Formula, Symmetry, Case, Functional, Remark, Result, experiment
wurtzite beryllium oxide, #186, -, MS2, -, elastic constant C33 500 GPa; elastic constant C44 146 GPa; elastic constant C66 168 GPa, "C33 494 GPa (bromellite, 298 K), C44 147.7 GPa (single crystal, 300 K), C66 152 GPa (single crystal)"
C4H6CuO5, Pmn21, -, r2SCAN+rVV10, -, elastic constant (C44) 14.8 GPa; elastic constant (C55) 16.3 GPa; elastic constant (C66) 11.0 GPa, -
La6SiS3Cl2, #12, -, r2SCAN+rVV10, -, volume 26 Å³ per atom, -
BaMgPt2In, #119, -, GGA-PBEsol, -, "elastic constant C33 133.4 GPa; elastic constant C44 25.83 GPa; Drude plasma energy (mean over directions) 4.659 eV; Drude plasma energy (in the basal plane) 4.687 eV; Drude plasma energy (along c) 4.603 eV; resistivity times mean free path, ρλ (mean over directions) 15.06 10⁻¹⁶ Ω m²", -
glassy Al0.45Si0.28Zr0.15Sr0.12O1.655, -, -, r2SCAN with HSE06's shift, a learned potential made the glass, theoretical Tauc gap 5.715 eV; refractive index at 633 nm 1.682, -
NaPr(SeO4)2, #2, Ho substitutional on Pr (HoPr), r2SCAN with HSE06 band edges, 4f levels left out, transition level above valence band (0/-2) 4.13 eV; transition level below conduction band (0/-2) 1.65 eV, -
RbPbPS4, #62, -, r2SCAN+rVV10, -, nearest neighbours (P–S) 2.03 Å; nearest neighbours (Pb–S) 2.91 Å; nearest neighbours (Rb–S) 3.36 Å, -
Ag6ZnF8, #148, -, r²SCAN, -, electronic permittivity 3.75; ionic permittivity 7.98; refractive index 1.94; birefringence 0.067; reflectance below the gap 0.102; electronic polarisability 23.5 Å³ per formula unit, -
Cu3SiTe4, #121, "Li substitutional on Cu (LiCu) (site 2 of 2), 1 in 12", LDA, -, density of states within about 0.4 eV of the Fermi level 0.451 states/eV per atom, -
Cs2Ba2SrO4, #12, -, HSE, -, theoretical band gap 2.5 eV, -
Fe6Ge2Si, #189, -, r²SCAN, -, magnetic moment 1.5 μB per atom, -
Ca2Pd3ZnAs4, #115, -, r²SCAN, -, resistivity times mean free path along worst axis 32.0 ×10⁻¹⁶ Ω m², -